First-principles data

Compound & Symmetry & Case & experiment & Method & Remark & Result \\
\hline
Pb$_2$Y$_2$ZnW$_2$O$_{12}$ & R$\bar{3}$ & - & - & r2SCAN & - & unit cell dimension a 5.599 Å; c-axis length 26.56 Å; density 8.410 g cm⁻³; mean distance to the closest neighbouring atom 2.033 Å; shortest Pb–neighbor distance in the first coordination shell 2.522 Å; maximum distance from Pb to its first-shell neighbors 2.551 Å \\
MnPt & P4/mmm & - & a = 2.83, c = 3.665 Å (L1_0, primitive tetragonal cell) & HSE06+D3 & - & unit cell dimension a 2.833 Å; c-axis length 3.607 Å \\
Ti$_4$PtGa & I422 & (110)-plane biaxial strain: +1.6% & - & r2SCAN & - & unit cell dimension a 6.234 Å; c-axis length 5.189 Å; density 7.521 g cm⁻³; mean distance to the closest neighbouring atom 2.661 Å; shortest Ti–neighbor distance in the first coordination shell 2.674 Å; maximum distance from Ti to its first-shell neighbors 2.716 Å \\
Cu$_5$Co$_7$ & P3m1 & - & - & PBEsol & - & unit cell dimension a 2.465 Å; c-axis length 24.53 Å; density 9.392 g cm⁻³; mean distance to the closest neighbouring atom 2.442 Å \\
NbW2MoC4 & Cmm2 & - & - & r2SCAN & - & unit cell dimension a 5.684 Å; b 5.886 Å; c-axis length 5.103 Å; density 11.76 g cm⁻³; mean distance to the closest neighbouring atom 2.194 Å \\
red lead (Pb$_3$O$_4$) & - & Y$_{Pb}$ defect (6-fold site), site fraction 1/12 & - & r2SCAN & - & unit cell dimension a 8.900 Å; c-axis length 6.668 Å; mean dopant–neighbour distance over the 6 closest atoms 2.264 Å; ΔV/V (per-atom volumes) 0.481 % \\
Hf2ZrTaS8 & P2/m & - & - & r2SCAN+D3(BJ) & - & unit cell dimension a 6.190 Å; b 3.561 Å; c-axis length 11.76 Å \\
Ge$_6$S$_3$Se$_2$Te & Cm & (001)-plane biaxial strain: -1.2% & - & PBEsol & - & unit cell dimension a 12.67 Å; b 3.843 Å; c-axis length 11.23 Å; density 5.342 g cm⁻³; mean distance to the closest neighbouring atom 2.553 Å; shortest S–neighbor distance in the first coordination shell 2.427 Å \\
Pb3Bi(PO4)3 & Cc & - & - & vdW-DF2 & - & unit cell dimension a 10.696 Å; b 15.108 Å; c-axis length 9.253 Å; lattice parameter β 125.25 degrees \\
Y$_2$NiZn & Amm2 & - & - & r2SCAN & - & unit cell dimension a 4.385 Å; b 3.761 Å; c-axis length 10.55 Å; density 5.759 g cm⁻³; mean distance to the closest neighbouring atom 2.736 Å \\
Ga$_3$B$_4$P$_7$ & I$\bar{4}$m2 & at a pressure of 6 GPa & - & HSE06 & - & unit cell dimension a 3.385 Å; c-axis length 35.09 Å; density 3.875 g cm⁻³; mean distance to the closest neighbouring atom 2.056 Å; shortest P–neighbor distance in the first coordination shell 1.999 Å; maximum distance from P to its first-shell neighbors 2.261 Å \\
URu2Si2 & I4/mmm & - & a = 4.133, c = 9.584 Å (tetragonal ThCr2Si2-type, single crystal, 300 K, single-crystal X-ray diffraction) & MS2 & - & unit cell dimension a 4.124 Å; c-axis length 9.458 Å \\
Pd3In & Pm-3m & Cu substituting for Pd, 1 in 24 & - & PBEsol & - & unit cell dimension a 3.963 Å; mean dopant–neighbour distance over the 12 closest atoms 2.773 Å; ΔV/V (per-atom volumes) -0.495 % \\
Pb2(VO)3(SeO3)5 & Pnma & - & a = 17.013, b = 10.71, c = 9.059 Å (293 K, diffraction, on the paper's own axes) & BLYP & it relaxed far from the starting structure & unit cell dimension a 18.199 Å; b 11.045 Å; c-axis length 9.286 Å \\
La3Cr2N6 & I4/mmm & spins ferromagnetic & La3Cr2N6 (I4/mmm): a = 3.853, c = 20.508 Å & r2SCAN & - & unit cell dimension a 3.856 Å; c-axis length 20.04 Å; density 6.741 g cm⁻³; mean distance to the closest neighbouring atom 2.075 Å \\
LaB$_6$ & Pm$\bar{3}$m & - & a = 4.157 Å (cubic) & optB88-vdW & - & unit cell dimension a 4.155 Å \\
KCuGaF$_6$ & C2 & - & - & r2SCAN & - & unit cell dimension a 5.394 Å; b 8.851 Å; c-axis length 5.671 Å; density 3.514 g cm⁻³; mean distance to the closest neighbouring atom 1.987 Å; conventional-cell β 92.05 degrees \\
wurtzite CdO & - & +1% strain applied along the [11$\bar{2}$0] axis & unstrained CdO (rock-salt, Fm-3m): density = 8.15 g/cm³ & PBEsol & - & unit cell dimension a 3.632 Å; c-axis length 5.639 Å; density 6.572 g cm⁻³; mean distance to the closest neighbouring atom 2.189 Å; shortest O–neighbor distance in the first coordination shell 2.189 Å; maximum distance from O to its first-shell neighbors 2.217 Å \\
TiMoSi$_2$C$_4$ & P3m1 & at a pressure of 8 GPa & - & r2SCAN & - & unit cell dimension a 3.126 Å; c-axis length 10.65 Å; density 4.568 g cm⁻³; mean distance to the closest neighbouring atom 1.904 Å; shortest Ti–neighbor distance in the first coordination shell 1.947 Å; maximum distance from Ti to its first-shell neighbors 2.102 Å \\
A15 V$_3$Ge & Pm$\bar{3}$n & - & a = 4.768 Å (diffraction) & revTPSS & - & unit cell dimension a 4.714 Å \\
MgBr$_2$ & P$\bar{3}$m1 & - & a = 3.841 Å (CdI2 type) & RPBE & - & unit cell dimension a 3.952 Å; c-axis length 7.840 Å \\
GdRh$_2$ & Fd$\bar{3}$m & - & a = 7.47 Å (MgCu2 type, Rh-rich sample) & AM05 & - & unit cell dimension a 7.454 Å \\
InAuI2 & C2/m & +1% uniaxial strain along [100] & - & r2SCAN & - & unit cell dimension a 10.76 Å; b 6.162 Å; c-axis length 5.874 Å; density 5.829 g cm⁻³; mean distance to the closest neighbouring atom 2.684 Å; shortest Au–neighbor distance in the first coordination shell 2.599 Å \\
InGaAl2N4 & R-3m & -2% uniaxial strain along [0001] & - & r2SCAN & - & unit cell dimension a 3.008 Å; c-axis length 29.07 Å; density 6.442 g cm⁻³; mean distance to the closest neighbouring atom 2.086 Å; shortest N–neighbor distance in the first coordination shell 2.048 Å; maximum distance from N to its first-shell neighbors 2.251 Å \\